r²SCAN predicts that orthorhombic PbZrF6 (lead zirconium fluoride) in Cmme (remark: has imaginary modes; without LO-TO splitting) has a maximum zone-center phonon frequency (no LO-TO splitting) of 558 cm⁻¹.
When Sm2O3 (Ia-3) is measured, the highest zone-centre phonon is 554 cm⁻¹ (powder, Raman). r²SCAN gives Sm2O3 in C2/m (remark: without LO-TO splitting) a maximum zone-center phonon frequency (no LO-TO splitting) of 589 cm⁻¹.
HSE predicts that BaTiNb2O8 in P-3m1 (remark: without LO-TO splitting) has a maximum zone-center phonon frequency (no LO-TO splitting) of 980 cm⁻¹.
MACE-MPA-0 (machine-learned potential) predicts that trigonal Co-Ag-Cu compound Co3AgCu2 in P3m1 (remark: without LO-TO splitting) has a maximum zone-center phonon frequency (no LO-TO splitting) of 236 cm⁻¹.